Simulation summary

Task: estimate the LDA result for Al2CuIr (#123).
Answer: θD from elastic constants 414.4 K

Q: What does PBEsol give for wurtzite BN (under an applied pressure of 5 GPa)?
A: The volume per atom is 6 Å³ per atom.
Experimentally, BN (F-43m) at ambient pressure has a volume of 5.91 Å³/atom (diffraction).

Q: What does r²SCAN+rVV10 give for Ag3CsS2 (#12)?
A: The me* is 0.29 m_0.

Q: What does PBEsol give for β-Mg2Si (uniaxial [111] strain of +3%)?
A: The VRH shear modulus G is 44.55 GPa, the Hill-averaged Young's modulus is 103.8 GPa, the E(ε) − E(0) is 6.049 meV atom⁻¹, the axial stress under uniaxial loading (tensile positive) is 2.989 GPa, the ν (Hill average) is 0.165 and the longitudinal wave velocity of the polycrystalline aggregate is 7.498 km/s.
As measured, unstrained Mg2Si (Fm-3m) has a shear modulus of 47.6 GPa (Voigt average from measured stiffnesses), a Young's modulus of 117.7 GPa and a Poisson's ratio of 0.18.

Q: What does r²SCAN+rVV10 give for CrNbO4 (#30)?
A: The energy gain of the FM state over the most stable alternative spin configuration is 3 meV per magnetic atom.

Q: What does PBEsol give for tetragonal rutile O2Sn?
A: The VRH shear modulus G is 88.20 GPa, the Hill-averaged Young's modulus is 229.5 GPa, the C11 is 230.4 GPa, the C12 is 163.1 GPa and the C13 is 144.2 GPa.
When it is measured, the shear modulus is 101.7 GPa, the Young's modulus is 236 GPa (298 K), the C11 is 262 GPa (single crystal, ultrasonic pulse superposition), the C12 is 177.2 GPa (single crystal) and the C13 is 155.5 GPa (cassiterite (rutile structure), 298 K).

Q: What does linear response in PBEsol give for AlBe2La (#160)?
A: The electron-phonon coupling constant λ is 0.40.

Q: What does PBEsol give for BeZr2 (#140)?
A: The superconducting coherence length in the clean limit is 22 nm, the electron–phonon coupling constant times mean square phonon energy is 445 meV², the superconducting gap variation over the Fermi surface is 26 %, the London penetration depth λL in the clean limit is 78 nm and the logarithmically averaged phonon energy ħω_log is 16.5 meV.

Task: estimate the PBEsol result for CsCl-type BrCs (under biaxial strain of +1.2% in the (110) plane).
Answer: static relative permittivity 8
Experiment gives unstrained BrCs (CsCl type, Pm-3m) a static permittivity of 6.51.

Task: estimate the LDA result for a free-standing 2D crystal of ε-GaSe (3 monolayers).
Answer: cleaving energy 0.1 J m⁻²

Q: What does r²SCAN+rVV10 give for H5Mg2Rh (#107)?
A: The ρ is 3.66 g/cm3, the energy above the convex hull of competing phases is 13 meV atom⁻¹ and the atomisation energy per atom is 3.02 eV per atom.

Q: What does LDA give for 4H-Ag (P63/mmc)?
A: The DOS near EF (about ±0.2 eV) is 0.264 states/eV per atom and the average vF is 13.77 10⁵ m/s.

Q: What does r2SCAN give for Ca2O6TiZr (#146)?
A: The ρ is 4.07 g/cm3, the energy above the convex hull of competing phases is 41 meV atom⁻¹ and the atomisation energy per atom is 6.64 eV per atom.

Task: estimate the PET-OMat-S (machine-learned potential) result for C2VZr (#187) (remark: without LO-TO splitting).
Answer: ω_max(Γ) 706 cm⁻¹

Q: What does r²SCAN+rVV10 give for matlockite (ClFPb) (#129)?
A: The calculated direct gap Eg^dir is 3.89 eV.
As measured, it has a band gap of 5.2 eV (single crystal, reflection spectroscopy).

Task: estimate the PBE result for MnCuSb6Te2 (P-3m1).
Answer: largest atom-resolved magnetic moment 3.74 μ_B, saturation magnetic polarisation Js 0.00 T, abs(P(EF)) 0.0 % and energy gain of the FM state over the most stable alternative spin configuration -396 meV per magnetic atom

Task: estimate the MACE-MPA-0+D3(BJ) (machine-learned potential) result for a free-standing 2D crystal of MoSe3TeW (#12) (2 monolayers).
Answer: cleaving energy 0.5 J m⁻²

Task: estimate the r2SCAN result for Na6O2Se (#225).
Answer: net magnetic moment μ 0.0 μB per atom

Q: What does EAM (force field) give for Mo3W (010) (#65) (film thickness 8.9 Å)?
A: The surface energy γ is 2.3 J m⁻².

Q: What does GW (G0W0@PBE) give for rorisite (CaClF) (under biaxial strain of +3% in the (001) plane)?
A: The calculated energy gap is 9.0 eV.

Task: estimate the PBE result for Ga2IrPtY (#129).
Answer: ρ 10.97 g/cm3, energy above the convex hull of competing phases -15 meV atom⁻¹, atomisation energy per atom 5.31 eV per atom and Fermi-level density of states 0.47 per eV per atom

Q: What does r2SCAN give for Be2Co (#139)?
A: The volume per atom is 8 Å³ per atom.

Q: What does PBEsol give for H2Ta (#186)?
A: The ρ(300 K) for 8 nm × 8 nm wire is 13.1 μΩ-cm.

Task: estimate the HSE06 result for GaBAs2 (R3m) (-1.5% uniaxial strain along [0001]).
Answer: calculated direct gap Eg,dir 0.978 eV

Q: What does r2SCAN give for ClCs2N9Rb2 (#201)?
A: The ω_max(Γ) without LO-TO splitting is 2126 cm⁻¹, the scattering efficiency S of the strongest band at Raman shifts from 120 to 400 cm⁻¹ is 242.0 10⁻⁹ per cm and steradian, the total Raman efficiency S_tot in the 120–400 cm⁻¹ window without LO lines is 486.4 10⁻⁹ per cm and steradian and the peak area of the strongest Raman mode in the 120–400 cm⁻¹ region normalized to the area of the entire spectrum is 21 %.

Task: estimate the HSE06 result for BiF7Hg2Pb (#63).
Answer: net magnetic moment μ 0.0 μB per atom

Q: What does rev-vdW-DF2 give for NbWSn2Te8 (P3m1) (at 6 GPa)?
A: The calculated energy gap is 0.0 eV.

Task: estimate the r2SCAN result for La2N2Ni (#139).
Answer: net magnetic moment μ 0.0 μB per atom

Task: estimate the r²SCAN, from the optical spectrum result for In2LiMg2 (#139).
Answer: free-carrier plasma energy 7.62 eV

Task: estimate the PBEsol result for cubic diamond (C) (remark: without LO-TO splitting).
Answer: ω_max(Γ) 1306 cm⁻¹
Measurements on it find a highest zone-centre phonon of 1332 cm⁻¹ (diamond, single crystal, Raman).

Task: estimate the r2SCAN result for K2CuAs (Cmcm).
Answer: volume per atom 28 Å³ per atom

Task: estimate the GW (G0W0@PBE) result for zinc-blende InP (F-43m) (+2% uniaxial strain along [111], other dimensions held).
Answer: calculated direct gap Eg,dir 1.007 eV
Experimentally, unstrained InP (F-43m) has a band gap of 1.34 eV (298 K).